First-principles data

Q: What does DFT-PBE give for lanthanum cobalt arsenide (La2Co2As) [R-3m, #166]?
A: The atomic volume is 23.3 Å^3/atom.

Experimentally, AgBr (Fm-3m) has a volume of 24.07 Å³/atom (diffraction).
Task: estimate the DFT-PBEsol result for B1 AgBr.
Answer: atomic volume 22.8 Å^3/atom

Task: estimate the r²SCAN+rVV10 result for cubic perovskite CsCaF3 (no spin).
Answer: atomic volume 18.1 Å^3/atom

Task: estimate the r²SCAN+rVV10 result for rubidium copper chloride (RbCuCl2) [I4/mcm, #140].
Answer: atomic volume 27.5 Å^3/atom

Q: What does DFT-PBE give for intermetallic TiIrAl2 [I-4m2, #119]?
A: The atomic volume is 14.9 Å^3/atom.

In experiments on Ca (Fm-3m), the volume is 43.34 Å³/atom (diffraction).
Q: What does vdW-DF give for fcc Ca [Fm-3m]?
A: The atomic volume is 41.5 Å^3/atom.

Experiment gives GaN (P63mc) a volume of 11.52 Å³/atom (diffraction).
Q: What does DFT (LDA) give for zinc-blende GaN [F-43m]?
A: The atomic volume is 11.2 Å^3/atom.

Q: What does DFT-PBEsol give for thallium tantalum oxide (Tl3TaO4) [I-43m, #217]?
A: The atomic volume is 19.6 Å^3/atom.

Task: estimate the DFT-r2SCAN result for CeRh6Si4 [P-6m2].
Answer: atomic volume 14.5 Å^3/atom

Measurements on Ga (Cmcm) find a volume of 18.63 Å³/atom (220 K, diffraction).
Task: estimate the DFT-r2SCAN result for Ga [Fm-3m] (no spin).
Answer: atomic volume 17.8 Å^3/atom

Task: estimate the vdW-DF-cx result for K3OBr [P63/mmc, #194].
Answer: atomic volume 29.3 Å^3/atom

Task: estimate the r²SCAN+rVV10 result for Na3SCl [R3c, #161].
Answer: atomic volume 25.1 Å^3/atom

Q: What does DFT-r2SCAN give for manganese rhodium silicide (MnRhSi) [P-62m, #189]?
A: The atomic volume is 13.8 Å^3/atom.

Q: What does DFT-r2SCAN give for europium gold indium oxide (EuAu2InO4) [P2/m, #10]?
A: The atomic volume is 16.2 Å^3/atom.

Q: What does r²SCAN+rVV10 give for CaLa2GeCl4 [R-3m, #166]?
A: The atomic volume is 29.2 Å^3/atom.

Task: estimate the DFT-r2SCAN result for MoMn3B4 [Pmn21].
Answer: atomic volume 9.1 Å^3/atom